In the lab, BaNa2O6Si2 (P21) shows a volume of 14.02 Å³/atom (diffraction). At the r²SCAN level, BaNa$_{2}$O$_{6}$Si$_{2}$ [P2$_{1}$] shows an atomic volume of 14.1 Å³ per atom.
At the PET-MAD-S 1.6+D3(BJ) (machine-learned potential) level, C$_{2}$Cl$_{4}$N$_{3}$P [Cmcm] (P = 8 GPa) shows an atomic volume of 15.0 Å³ per atom.
Experiment gives CuLaO2 (R-3m) a volume of 18.10 Å³/atom (diffraction). According to PBEsol+D3(BJ), 3R-CuLaO$_{2}$ has an atomic volume of 17.4 Å³ per atom.
As measured, FeB (Pnma) has a volume of 8.23 Å³/atom (300 K, diffraction). According to vdW-DF2, β-FeB [Pnma] has an atomic volume of 8.3 Å³ per atom.
As measured, O3Re (Pm-3m) has a volume of 13.02 Å³/atom (diffraction). At the PET-OMAD-S (machine-learned potential) level, cubic O$_{3}$Re shows an atomic volume of 13.2 Å³ per atom.
At the r²SCAN level, Ca3Ag4Si2 [C2/m] shows an atomic volume of 22.6 Å³ per atom.
At the rVV10 level, Hf$_{2}$S$_{6}$Ti [P-3m1] (biaxially strained by +1% in the (0001) plane) shows an atomic volume of 22.0 Å³ per atom.
At the r2SCAN+rVV10 level, F$_{12}$GeS$_{2}$ [Pnnm] shows an atomic volume of 13.9 Å³ per atom.
At the HSE level, Sr6As3P [Cm] (remark: doubtful: it relaxed to a cell whose proportions differ from the given one's by over 8%) shows an atomic volume of 33.2 Å³ per atom.
According to r²SCAN, La$_{4}$Pd$_{3}$Sn [Pmm2] has an atomic volume of 27.4 Å³ per atom.
At the r²SCAN level, LiY16Si31 [Fmm2] shows an atomic volume of 19.1 Å³ per atom.
At the r2SCANh level, Ba2TiTa2WO12 [P3] shows an atomic volume of 15.2 Å³ per atom.